Computed values

At the DFT (r2SCAN) level, LaPdCd₂ (space group Cmcm) shows a volume per atom of 23.2 Å3/atom.
At the WC level, ordered Cs₀.₅Rb₀.₅O₃Br (space group R3m) shows a volume per atom of 17.8 Å3/atom.
According to r2SCAN+rVV10, AgAlCl₄ (space group I4̄) has a volume per atom of 26.5 Å3/atom.
Experiment gives unstrained SrGaSiH (P3m1) a volume of 19.00 Å³/atom (diffraction). According to DFT (PBEsol), SrGaSiH (space group P3m1) (ε_biax = -1% in the (0001) plane) has a volume per atom of 17.8 Å3/atom.